Compound	Symmetry	Case	experiment	Functional	Remark	Result
SrFe2S3	Pmc21	-	-	r2SCAN	-	largest site-resolved magnetic moment 3.08 Bohr magnetons; saturation magnetization 0.00 T; min(E$_{non}$-FM) − E$_{FM}$ -214 meV per magnetic atom
PdPtZnAl	#216	-	-	r2SCAN	-	absorption cross section per particle volume (C$_{abs}$/V) for a small sphere immersed in water, 400 to 700 nm 37 μm²/μm³; absorption cross section per particle volume (C$_{abs}$/V) for a small sphere immersed in water, 700 to 1350 nm 1.8 μm²/μm³
TiGaAl	#187	-	-	LDA	-	formation energy -0.3 eV/atom
BaHgO$_2$	#166	-	BaHgO2 (P6322): volume = 20.59 Å³/atom (diffraction)	r2SCAN	-	mean atomic volume 24 A^3/atom
SrYAgSe3	P21/m	-	-	r2SCAN+rVV10 shifted to the HSE06 gap	-	calculated onset energy in excess of the band gap E$_g$ 0.63 eV; photon energy at which the direct absorption coefficient reaches 10 μm⁻¹ 3.31 eV; direct optical absorption coefficient α at λ = 589 nm 0.21 per μm; ideal PCE at 0.5 μm absorber thickness (direct transitions only) 12.5 %
pentacopper silicide	#189	-	-	r2SCAN	-	electrical resistivity at 300 K 7 μΩ cm
Fm$\bar{3}$m Pt(100) deposited on P6$_3$mc GaN(10$\bar{1}$0)	-	-	-	r2SCAN+rVV10	this method failed a lab check: work of separation	work of separation W$_{sep}$ 2.95 J/m²
C$_{10}$H$_8$N$_2$S	#2	-	-	HSE06	-	calculated direct band gap 4.19 eV; bandgap calculated with spin–orbit coupling (SOC) 4.01 eV
Fe$_2$Co$_9$Pd	#156	+2% [0001] uniaxial strain, lateral dimensions fixed	-	EAM (force field)	-	strain energy E$_s$ 4.197 meV/atom; uniaxial stress (tension positive) 5.657 GPa
RbEuSiS$_4$	#19	151Eu Mössbauer spectrum	-	r2SCAN+rVV10	-	isomer shift at Eu nuclei (EuF$_3$ standard) -3.1 mm/s
Li3YBi2Se6	C2/m	-	-	r2SCAN	-	energy above the ground-state hull 4 meV/atom; cohesive energy E$_c$ 3.58 eV/atom; crystallographic density D$_x$ 5.77 g cm⁻³; formation energy per atom including spin-orbit coupling -1.143 eV/atom
BaP$_3$	#12	-	-	r2SCAN	-	band gap E$_g$ neglecting spin-orbit coupling (r2SCAN) 0.79 eV
CaCo$_2$Si$_4$O$_{12}$	#5	-	-	r2SCAN+U shifted to the HSE06 gap	-	refractive index at 589 nm nearly normal to the ab plane 1.87; refractive index at 589 nm for light polarized along b 1.90; 589 nm refractive index along an indicatrix axis inclined at 7° to a 1.95
ordered CsLaS$_{0.5}$Se$_{1.5}$	#156	-	-	HSE06	-	conduction-band effective mass 0.56 mₑ
C$_{18}$H$_8$N$_4$O$_2$	#12	-	-	r2SCAN+rVV10	-	average atomic basin volume of carbon from Bader analysis 8.9 Å^3; average atomic basin volume of hydrogen from Bader analysis 5.6 Å^3; average atomic basin volume of oxygen from Bader analysis 17.9 Å^3; average atomic basin volume of nitrogen from Bader analysis 15.0 Å^3
2H-PbI2	P-3m1	at 300 K	-	r2SCAN+rVV10	-	lattice thermal conductivity κ$_L$ in the a direction 1.0 W/m·K; b-direction phonon thermal conductivity k$_{ph}$ 1.0 W/m·K; lattice thermal conductivity κ$_l$ in the c direction 0.50 W/m·K